First-principles data

formula & symmetry & system & measured & functional & atomic volume [Å3/atom] \\
\hline
Na$_{4}$Pt$_{3}$ & P4/mmm & - & - & GGA-PBEsol & 20 \\
α-MoB$_{2}$ & P6/mmm & under 4 GPa pressure & MoB2 (P6/mmm) at ambient pressure: volume = 8.27 Å³/atom (diffraction) & PET-MAD-S 1.6 (machine-learned potential) & 9 \\
Cs$_{4}$PtAu$_{3}$ & P2/m & - & - & r²SCAN+rVV10 & 38 \\
Cs$_{2}$SrPbSn$_{3}$ & Pmn2$_{1}$ & - & - & r²SCAN & 43 \\
Au$_{5}$Cd & Cmmm & - & - & r²SCAN & 18 \\
WMoC & P3m1 & - & - & PET-OMat-S (machine-learned potential) & 13 \\
Ga$_{4}$Si$_{7}$Se$_{4}$ & C2 & - & - & GGA-PBE & 23 \\
LiLu2Pd3 & P4/mmm & - & - & GGA-PBEsol & 17 \\
ZrNi2P2 & I4/mmm & - & - & GGA-PBEsol & 13 \\
K$_{2}$Ta$_{2}$WO$_{9}$ & P3m1 & - & - & r²SCAN & 13 \\
ZnAl$_{2}$SnN$_{4}$ & I-4 & - & - & r²SCANh & 12 \\
L12 YIn$_{3}$ & - & under biaxial strain of -0.5% in the (001) plane & unstrained YIn3 (Pm-3m): volume = 24.33 Å³/atom (diffraction) & GGA-PBEsol & 24 \\